Calculated properties

## Na2PdSe2 (Cmc21)
r²SCAN results
volume: 22.4 Å3/atom

## CaZrMn₄Si₄ (No. 123)
r²SCAN results
volume: 15.3 Å3/atom

## Mg₂V₂O₇ (No. 15)
r²SCAN results
volume: 13.3 Å3/atom
experiment: Mg2V2O7 (P-1): volume = 12.13 Å³/atom (diffraction)

## VZn₂Al (No. 123)
revTPSS results
volume: 13.6 Å3/atom

## BaMgAg₂Ta₂O₈ (No. 147)
r²SCAN results
volume: 14.7 Å3/atom

## Cu₂GeSe₂S (No. 44)
r²SCAN results
volume: 20.4 Å3/atom

## MoW₆ (No. 12), 6 GPa
WC results
volume: 15.5 Å3/atom

## In2Ga3P3Se3 (Pmm2)
MS0 results
volume: 24.5 Å3/atom

## AgCuS₂ (No. 47)
r²SCAN results
volume: 20.2 Å3/atom

## Ni₂CuZn₃ (No. 123)
r²SCAN results
volume: 11.9 Å3/atom

## NbMoPt₁₄ (No. 123)
r²SCAN results
volume: 15.4 Å3/atom

## Al₄PBiSb₂ (No. 115)
PET-OMat-S (machine-learned potential) results
volume: 28.3 Å3/atom

## PdCu₃Zn₄ (No. 123)
r²SCAN results
volume: 12.9 Å3/atom

## Rb₃Ag₂CeF₉ (No. 164)
r²SCAN results
volume: 19.6 Å3/atom

## Ba₃Pd₂Au₂Ge₄ (No. 71)
r²SCAN results
volume: 24.8 Å3/atom

## CaB₂GeO₆ (No. 148)
optB88-vdW results
volume: 10.2 Å3/atom

## NaGeCl3 (R3c)
vdW-DF results
volume: 29.5 Å3/atom

## LaHf₂Zn₃In₆ (No. 12)
HSE06 results
volume: 21.6 Å3/atom

## Cs₂NaAu₃(CN)₆ (No. 194)
r²SCAN results
volume: 21.5 Å3/atom

## MnGa₄ (No. 229), biaxially strained by +1% in the (110) plane
LDA results
remark: not the ground state
volume: 16.5 Å3/atom

## NiNb₂O₆ (No. 60)
r²SCAN+U results
volume: 11.2 Å3/atom
experiment: volume = 11.16 Å³/atom (diffraction)

## Ba2In2O5 (Pmm2)
r²SCAN results
volume: 16.6 Å3/atom
experiment: Ba2In2O5 (Ima2): volume = 16.97 Å³/atom (diffraction)

## Hf₅C₄N (No. 71)
HISS results
volume: 12.2 Å3/atom

## HfTaTi2N2 (Pm)
PET-MAD-S 1.6 (machine-learned potential) results
volume: 13.2 Å3/atom